First-principles data

PET-OMAD-S (machine-learned potential) predicts that HgTi2I2Br2 [No. 12] has a volume of 29.4 Å³ per atom. MACE-MPA-0 (machine-learned potential) gives D022 VNi3 [I4/mmm] a volume of 11.3 Å³ per atom. Measurements on it find a volume of 11.31 Å³/atom (diffraction). r²SCAN predicts that SnIrNb6 [No. 200] has a volume of 17.8 Å³ per atom. r²SCAN+D3(BJ) gives Cs6H4ClF [No. 12] a volume of 32.4 Å³ per atom. r²SCAN predicts that ordered Ta0.5Nb0.5Mo6 [No. 148] has a volume of 15.9 Å³ per atom. r²SCAN gives Mo15Sn2S19 [No. 176] a volume of 19.9 Å³ per atom. r²SCAN+rVV10 gives Gd2K2Sb2Se9 [No. 12] a volume of 27.8 Å³ per atom. As measured, Gd2K2Sb2Se9 (C2/m) has a volume of 28.18 Å³/atom (diffraction). SOGGA predicts that PbFCl-type LaSeF [P4/nmm] has a volume of 19.7 Å³ per atom. r²SCAN gives SnCO2Cl [C2/m] a volume of 18.2 Å³ per atom. B3LYP predicts that Ga3Ce3Ge2O10S3 [No. 190] has a volume of 16.3 Å³ per atom. rev-vdW-DF2 gives HgF [I4/mmm] (at 1 GPa) a volume of 18.3 Å³ per atom. In experiments on HgF (I4/mmm) at ambient pressure, the volume is 18.25 Å³/atom (diffraction). r²SCAN+rVV10 predicts that C12H15Cl2CoN4O [No. 2] has a volume of 10.0 Å³ per atom. r²SCAN gives ordered Sr0.5Ca0.5O2 [No. 12] a volume of 13.0 Å³ per atom. r²SCAN predicts that RhIn6Ge2 [P-62m] has a volume of 22.0 Å³ per atom. DFT-LDA gives SnGe2 [No. 12] a volume of 25.3 Å³ per atom. GGA-PBEsol gives Au4Pd4NiTa [No. 65] a volume of 15.3 Å³ per atom. r²SCAN gives RbK3SeSCO3 [No. 156] a volume of 24.5 Å³ per atom. r²SCAN+rVV10 predicts that Rb2Au3 [Immm] has a volume of 28.4 Å³ per atom. In the lab, it shows a volume of 28.51 Å³/atom (diffraction). r²SCAN predicts that In2Nb2Ti3 [No. 12] has a volume of 18.5 Å³ per atom. HSE gives Al2SnTe [I-42d] a volume of 30.3 Å³ per atom. r²SCAN+rVV10 predicts that SnCuO3 [No. 167] has a volume of 11.3 Å³ per atom. r²SCAN+rVV10 gives BeMgS2 [No. 62] a volume of 17.0 Å³ per atom. MACE-MPA-0 (machine-learned potential) predicts that AlGaCu2S4 [No. 42] has a volume of 19.0 Å³ per atom. r²SCAN+D3(BJ)-ATM gives tetragonal SrZrO3 [I4/mcm] a volume of 13.8 Å³ per atom. In the lab, SrZrO3 (Pnma) shows a volume of 13.79 Å³/atom (diffraction). r²SCAN predicts that Be4H7F [No. 31] has a volume of 8.8 Å³ per atom. PET-OMAD-S (machine-learned potential) predicts that Cu3NbS4 [I-42m] has a volume of 18.1 Å³ per atom. When Cu3NbS4 (P-43m) is measured, the volume is 20.80 Å³/atom (294 K, diffraction). r²SCAN gives InNi2Sr2 [No. 15] a volume of 23.6 Å³ per atom. GGA-PBEsol gives Mg3Hg2S4Se [No. 119] a volume of 24.3 Å³ per atom. r²SCAN+rVV10 predicts that ZrY2N2S2 [No. 140] has a volume of 21.6 Å³ per atom. HSE gives Zn2BaCs2Se3S [No. 8] a volume of 33.4 Å³ per atom. r²SCAN gives Sr2Pb3O8 [C2/m] a volume of 16.4 Å³ per atom. r²SCAN+rVV10 gives TiAu2CuSe4 [No. 11] a volume of 22.2 Å³ per atom.